Calculated properties

Compound & Space group & Case & measured & Theory & Remark & Result \\
\hline
Ba1 Ga1 H1 Sn1 & P3m1 & Sn-site vacancy & - & r²SCAN with HSE06 band edges & - & zero-phonon line (ZPL) for electron capture at q = 0 0.46 eV; Franck–Condon shift for electron capture at charge 0 0.34 eV; mean phonon energy of the q → q − 1 electron-capture transition with q = 0 23 meV; lower limit of the Huang-Rhys parameter for electron capture at q = 0 14.7; classical barrier for electron capture by multiphonon emission at a center of charge 0 0.01 eV \\
alpha-Al2O3 & R-3c & Cr on Al's site & - & DD-RSH-CAM & further charges may be stable & transition level ε(+/2+) measured from the VBM 1.05 eV; transition level ε(+/2+) measured down from the CBM 9.01 eV; transition level ε(0/+) measured from the VBM 2.11 eV; donor ionization energy (0/+) 7.94 eV; acceptor ionization energy (-/0) 6.81 eV; transition level ε(-/0) measured down from the CBM 3.25 eV \\
Al1 Ba2 S5 Sn1 & Cmc2$_1$ & - & - & r²SCAN+rVV10 & - & EFG tensor eigenvalue V$_{zz}$ for Al -1.34 ×10²¹ V/m²; EFG asymmetry (Al) 0.69; modulus of the aluminum nuclear quadrupole coupling e²Qq/h 4.76 MHz; highest NQR transition frequency for Al 1.33 MHz; EFG tensor eigenvalue V$_{zz}$ for Sn -7.31 ×10²¹ V/m²; EFG asymmetry (Sn) 0.35 \\
terbium ruthenate pyrochlore & - & - & - & r2SCAN & 4f levels left out & calculated band gap 0.13 eV \\
SrCa5Zn4 & P4/mmm & - & - & r2SCAN & - & plasma frequency ω$_p$ 4.42 eV; rms Fermi velocity ⟨v_F²⟩^(1/2) 5.36 ×10⁵ m/s; resistivity–mean free path product (ρλ) 15.5 ×10⁻¹⁶ Ω m²; lowest plasma frequency ω$_p$ 3.63 eV; plasma frequency along the direction where it is highest 4.77 eV; resistivity–mean free path product along the best axis 13.9 ×10⁻¹⁶ Ω m² \\
Np1 O6 Y2 & P4$_2$/mnm & - & - & r²SCAN+U & - & electron occupation of the 4d subshell per yttrium atom 1.1; centre of gravity of the occupied Y 4d states with respect to the top of the valence band -2.37 eV; electron occupation of the 6d subshell per neptunium atom 1.6; centre of gravity of the occupied Np 6d states with respect to the top of the valence band -3.03 eV; electron occupation of the 5f subshell per neptunium atom 3.5; centre of gravity of the occupied Np 5f states with respect to the top of the valence band -1.30 eV \\
ferroelectric orthorhombic hafnium oxide & - & - & HfO2 (P21/c): shear modulus 109.2 GPa (powder, sonic resonance at room temperature); HfO2 (monoclinic, P21/c): Young's modulus 246 GPa (ceramic, 298 K) & r2SCAN & - & shear modulus μ 119 GPa; Young modulus 302 GPa \\
Co1 Mn1 & Cmmm & - & - & MEAM (force field) & not the ground state & modulus of rigidity (Hill average) 57.35 GPa; Hill-averaged Young's modulus 155.1 GPa; VRH Poisson's ratio 0.352; longitudinal sound velocity v$_l$ (polycrystalline) 5.509 km s⁻¹; speed of sound (shear waves, polycrystal) 2.634 km s⁻¹; Debye temperature Θ$_D$ from the average sound velocity 391.4 K \\
tetragonal Rb2TeBr6 & I4/m & electrons & - & r²SCAN + spin-orbit coupling & - & thermoelectric power (TEP) at 900 K with doping of 1e+18 per cubic centimetre -671 μV/K; thermoelectric power (TEP) at 900 K with doping of 1e+19 per cubic centimetre -473 μV/K; thermoelectric power (TEP) at 900 K with doping of 1e+20 per cubic centimetre -277 μV/K; thermoelectric power (TEP) at 900 K with doping of 1e+21 per cubic centimetre -92 μV/K \\
O1 S3 Si1 & I$\bar{4}$ & N at the O position & - & r²SCAN+rVV10, against HSE06's band edges & - & donor level below the CBM 2.75 eV; E$_A$ − E$_V$ 1.18 eV; deepest defect transition level, from the nearer of the VBM and CBM 1.18 eV; acceptor-related emission peak energy 2.28 eV; classical energy barrier to non-radiative capture at the defect 4.13 eV \\
As38 B38 Ge1 Si1 & P3 & - & - & HSE06 & - & calculated band gap 1.74 eV \\
Ag2 Cl8 Ir1 Na1 & P2/m & - & - & HSE06 & - & size of the largest magnetic moment inside any iridium atomic sphere 0.41 μ_B; size of the largest magnetic moment inside any silver atomic sphere 0.27 μ_B; size of the largest magnetic moment inside any chlorine atomic sphere 0.22 μ_B \\
lead nickel tungstate (Pb$_2$NiWO$_6$) & Fm$\bar{3}$m & - & - & r²SCAN+U & - & average Bader volume per Pb atom 19.0 Å³; average Bader volume per Ni atom 8.3 Å³; average Bader volume per W atom 8.3 Å³; average Bader volume per O atom 11.9 Å³ \\
Co2 Ir1 Ni1 & I$\bar{4}$m2 & - & - & r2SCAN & - & plasma frequency ω$_p$ 5.64 eV; rms Fermi velocity ⟨v_F²⟩^(1/2) 4.65 ×10⁵ m/s; resistivity–mean free path product (ρλ) 8.36 ×10⁻¹⁶ Ω m²; lowest plasma frequency ω$_p$ 5.50 eV; plasma frequency along the direction where it is highest 5.71 eV; resistivity–mean free path product along the best axis 8.35 ×10⁻¹⁶ Ω m² \\
Li2 Pa1 S6 Y2 & C2/m & - & - & HSE06 & - & calculated band gap 1.74 eV \\
Ni5 Ta1 Zn2 & I4/mmm & - & - & r2SCAN & - & unscreened free-carrier plasma energy ħω_p 3.16 eV; smallest eigenvalue of the unscreened plasma frequency tensor 2.75 eV; energy of the lowest-lying plasmon 15.48 eV; solar-weighted absorptance of an optically thick sample 40 %; visible light transmittance of a 10 nm film 12 %; hyperbolic window width 0.00 eV \\